Computed values

When rock-salt magnesium sulfide [Fm$\bar{3}$m, No. 225] (+3% strain applied along the [001] axis) is calculated with HSE06@PBE, the calculated E$_{g}$^dir is 4.699 eV.
When cubic boron arsenide [F$\bar{4}$3m, No. 216] (-1.5% (001) biaxial strain) is calculated with GW (G0W0 from PBE), the calculated E$_{g}$^dir is 3.999 eV. Experimentally, unstrained BAs (zinc blende, F-43m) has a smallest direct gap of 4.12 eV (300 K, spectroscopic ellipsometry).
We ran GW (G0W0 from PBE) on rock-salt NaCl [Fm-3m] (at 2 GPa) and found that its calculated E$_{g}$^dir is 8.387 eV. Experiment gives NaCl (Fm-3m) at ambient pressure a band gap of 8.8 eV (single crystal, approximate, from Wannier-Mott exciton series limit).
We ran r2SCAN on rutile GeO2 [P42/mnm] (+3% biaxial strain in the (100) plane) and found that its calculated E$_{g}$^dir is 1.752 eV. Experimentally, unstrained GeO2 (rutile, P42/mnm) has a band gap of 4.68 eV.
When GeSi$_{6}$C$_{7}$ [R3m, No. 160] (+0.5% strain applied along the [11$\bar{2}$0] axis) is calculated with HSE06+D3(BJ), the calculated E$_{g}$^dir is 4.093 eV.
When C40 chromium disilicide is calculated with SCAN, the calculated E$_{g}$^dir is 0.829 eV. Experimentally, CrSi2 (P6422) has a smallest direct gap of 0.67 eV (optical absorption).
When 3R-cuprous aluminate (at 2 gigapascals) is calculated with LDA, the calculated E$_{g}$^dir is 2.497 eV.
When a two-dimensional structure of MgAu$_{2}$SiS$_{4}$ [Pmn2$_{1}$, No. 31] (1-layer) is calculated with HSE06@PBE (remark: doubtful: the step to a band edge, which was taken from another method's bands, may not hold here), the calculated E$_{g}$^dir is 2.748 eV.